Computed values

1. CsRbF2 [P4/mmm]: PET-OMAD-S (machine-learned potential) volume per atom 24.4 Å^3/atom
2. TiV2W3N6 [Imm2], -1.5% uniaxial strain along [001]: GGA-PBE volume per atom 9.6 Å^3/atom
3. zinc-blende GaP [F-43m], at 2 GPa: PET-OMAD-S (machine-learned potential) volume per atom 19.6 Å^3/atom; vs experiment: GaP (F-43m) at ambient pressure: volume = 20.24 Å³/atom (diffraction)
4. CdZnSe2 [P-4m2]: GGA-PBE volume per atom 26.5 Å^3/atom